First-principles data

formula & space group & system & lab value & theory & remark & result \\
\hline
cubic Ti2OsIr2Ge2 & F-43m & (3 1 0) surface & - & r2SCAN meta-GGA & - & work function 4.15 eV \\
MgZn2SeTe2 & Imm2 & +4.5% shear strain between [100] and [010] & - & DFT (PBEsol) & - & static dielectric constant 10.0 \\
hexagonal Hf2ReCo3 & P6_3/mmc & - & - & HSE06 hybrid DFT & - & calculated band gap 0.00 eV \\
hexagonal La3ZnGaSe7 & P6_3 & - & - & r2SCAN + spin-orbit coupling & - & r2SCAN gap with the coupling 1.94 eV \\
monoclinic CaTiSiO5 (calcium titanium silicate) & C2/c & Ti vacancy & - & r2SCAN with HSE06 band edges & - & transition level above valence band (+1/0) 1.99 eV; transition level below conduction band (+1/0) 2.70 eV; transition level above valence band (0/-1) 2.01 eV; transition level below conduction band (0/-1) 2.68 eV \\
AcAgSe2 & P21/c & (110) surface & - & r2SCAN meta-GGA & - & surface energy 0.57 J/m² \\
orthorhombic SrNi6Zn6 & Immm & - & - & r2SCAN meta-GGA & - & interband ε2 (0.5 eV) 84; interband ε2 (0.75 eV) 55; interband ε2 (1 eV) 42; interband ε2 (1.25 eV) 35; interband ε2 (1.5 eV) 29; interband ε2 (2 eV) 16 \\
rhombohedral lanthanum aluminate & R-3c & ε_biax = -1.5% in the (0001) plane & unstrained LaAlO3 (R-3c): refractive index 2 (single crystal, at 611 nm); unstrained LaAlO3 (perovskite, R-3c): electronic permittivity 4.51 (single crystal, FTIR reflectivity with factorized TO-LO fit) & SG4 & - & lowest optical phonon at the zone centre (negative if imaginary) -61.41 cm⁻¹; mean electronic relative permittivity 4.809; long-wavelength refractive index (mean over directions) 2.193; birefringence (extraordinary less ordinary index) -0.011 \\
Ti2Mn2FeSn & P-3m1 & - & - & r2SCAN meta-GGA & - & formation energy -0.17 eV per atom \\
orthorhombic Y2SeS2 & Immm & - & - & r2SCAN and r2SCAN+rVV10 & - & highest polar longitudinal frequency 372 cm-1 \\
YCrO4 & I41/a & - & bulk modulus 151 GPa (powder, XRD in diamond-anvil cell) & r2SCAN+U & - & bulk modulus 156 GPa \\
cubic Nb6MnAl & Pm-3 & - & - & DFT (PBEsol) & - & lowest optical phonon at the zone centre (negative if imaginary) 140.8 cm⁻¹ \\
monoclinic Y4N2Te2Se & C2/m & (2 0 -1) surface, terminated by half a plane of Se over YTe & - & r2SCAN meta-GGA & - & surface energy 0.57 J/m² \\
monoclinic LiMgGaAlPbBi & Pm & - & - & r2SCAN meta-GGA & - & density 6.23 g/cm³; energy above competing phases 40 meV/atom; cohesive energy 2.70 eV/atom; states at Fermi level 0.19 per eV per atom \\
orthorhombic K2CaH3F & Immm & ε_biax = -0.5% in the (001) plane & - & PET-MAD-S 1.6 (machine-learned potential) & - & volume 19.4 Å³ per atom \\
tetragonal FePd3Cu2 & P4/mmm & - & - & r2SCAN meta-GGA & - & nearest neighbours (Pd–Cu) 2.58 Å; nearest neighbours (Fe–Pd) 2.60 Å \\
monoclinic Er3Cu4Sn4 & C2/m & - & - & r2SCAN meta-GGA & - & elastic constant (C44) 64.6 GPa; elastic constant (C55) 48.8 GPa; elastic constant (C66) 50.2 GPa; elastic constant (C15) 8.7 GPa; elastic constant (C25) 3.4 GPa; elastic constant (C35) -2.2 GPa \\
rhombohedral ordered Hg0.4Zn0.6S0.4Se0.6 & R3m & - & - & PET-OMat-S (machine-learned potential) & - & lowest optical phonon at the zone centre (negative if imaginary) 22.52 cm⁻¹ \\
rhombohedral PbHg2ZnS4 & R3m & - & - & PET-OMat-S (machine-learned potential) & - & volume 27.1 Å³ per atom \\
full-Heusler Co2MnGe & - & - & ordered moment 0.93 μB (for Co, XMCD), ordered moment 3.61 μB (for Mn, spin moment, neutron scattering) & PBE0 & - & spin moment of Co 1.69 μB; spin moment of Mn 3.88 μB \\
tetragonal La2Nb2O5Se2 & I4/mmm & - & - & r2SCAN meta-GGA & - & net magnetic moment 0.13 μB per atom \\
pyrochlore-type scandium disilicate & - & P substitutional on Si, defect formation energy minimized over growth conditions & - & r2SCAN with HSE06 band edges & further charges may be stable & formation energy with Fermi level in mid gap 0.88 eV \\
trigonal Si5C & P3m1 & ε_biax = -1.6% in the (0001) plane & - & Tersoff (force field) & - & lowest optical phonon at the zone centre (negative if imaginary) 122.4 cm⁻¹ \\
tetragonal Sc2In3 & P4/m & (1 0 0) surface, 10.6-Å-thick slab & - & HSE06 hybrid DFT & doubtful: it includes the strain energy of another functional's geometry & surface energy 1.07 J/m² \\
orthorhombic ordered Sn0.25Ge0.75O2 & Immm & Ge self-interstitial & - & HSE06 hybrid DFT & further charges may be stable & transition level above valence band (+4/+2) 2.17 eV; transition level below conduction band (+4/+2) 1.13 eV; transition level above valence band (+2/+1) 3.23 eV; transition level below conduction band (+2/+1) 0.07 eV; transition level above valence band (+1/0) 3.28 eV; transition level below conduction band (+1/0) 0.02 eV \\
rhombohedral MgZn6O7 & R3m & - & - & DD-PBE0 & - & calculated widest gap near the Fermi level 3.202 eV; calculated gap between filled and empty levels 3.202 eV \\
LaLu2Cu & P4mm & - & - & DFT-LDA & without LO-TO splitting & highest zone-center phonon frequency 133 cm⁻¹ \\
orthorhombic CaY3Te4 & Cmmm & - & - & r2SCAN+rVV10 & - & states at the Fermi level per eV per atom of its element (Ca 3d) 0.30; states at the Fermi level per eV per atom of its element (Y 4d) 1.05; states at the Fermi level per eV per atom of its element (Te 5s) 0.006; states at the Fermi level per eV per atom of its element (Te 5p) 0.074 \\
gamma-triphosphorus pentanitride & - & - & - & r2SCAN meta-GGA & - & refractive indices for light polarised (along a) 2.299; refractive indices for light polarised (along b) 2.188; refractive indices for light polarised (along c) 2.103 \\
orthorhombic Ag2MgGaF7 & Imma & - & - & HSE06 hybrid DFT & - & electronic permittivity 2.34; refractive index 1.53; birefringence 0.013; reflectance below the gap 0.044; electronic polarisability 10.5 Å³ per formula unit \\
rhombohedral CuCN (copper(I) cyanide) & R3m & - & - & AFQMC & - & cohesive energy 5.018 eV/atom \\
La5Pd5Cu2 & C2/m & - & - & r2SCAN meta-GGA & - & electrons per atom (filled shells, Cu 3d) 9.7; band centre from the Fermi level (filled shells, Cu 3d) -3.11 eV \\